{"formula": "Mg2SnO4", "sg": "P4122", "xc": "a hybrid's calculation of manganese's light (HSE06 ΔSCF on r²SCAN+U's structure, scaled to measurement)", "E_em(Mn²⁺) [eV]": 2.42}
{"formula": "La2CaO2F4", "sg": "I4/mmm, tetragonal", "xc": "a hybrid's calculation of manganese's light (HSE06 ΔSCF on r²SCAN+U's structure, scaled to measurement)", "E_em(Mn²⁺) [eV]": 2.41}
{"formula": "Mg3Ca3Te2O12", "sg": "Ia-3d, cubic", "xc": "a hybrid's calculation of manganese's light (HSE06 ΔSCF on r²SCAN+U's structure, scaled to measurement)", "E_em(Mn²⁺) [eV]": 2.22}
{"formula": "ordered Mg0.8Zn0.2O", "sg": "C2/m, monoclinic", "xc": "a hybrid's calculation of manganese's light (HSE06 ΔSCF on r²SCAN+U's structure, scaled to measurement)", "E_em(Mn²⁺) [eV]": 1.65}
{"formula": "LiCaCdBF8", "sg": "I-4m2, tetragonal", "case": "ion: Mn2+, site: Cd", "xc": "a hybrid's calculation of manganese's light (HSE06 ΔSCF on r²SCAN+U's structure, scaled to measurement)", "E_em(Mn²⁺) [eV]": 2.42}
{"formula": "CaPbMgWO6", "sg": "P21", "xc": "a hybrid's calculation of manganese's light (HSE06 ΔSCF on r²SCAN+U's structure, scaled to measurement)", "E_em(Mn²⁺) [eV]": 1.58}
{"formula": "CaTi3O7", "sg": "Pnma", "xc": "a hybrid's calculation of manganese's light (HSE06 ΔSCF on r²SCAN+U's structure, scaled to measurement)", "E_em(Mn²⁺) [eV]": 1.955}
{"formula": "CdKI3", "sg": "Pnma, orthorhombic", "case": "ion: Mn2+", "xc": "a hybrid's calculation of manganese's light (HSE06 ΔSCF on r²SCAN+U's structure, scaled to measurement)", "E_em(Mn²⁺) [eV]": 1.901}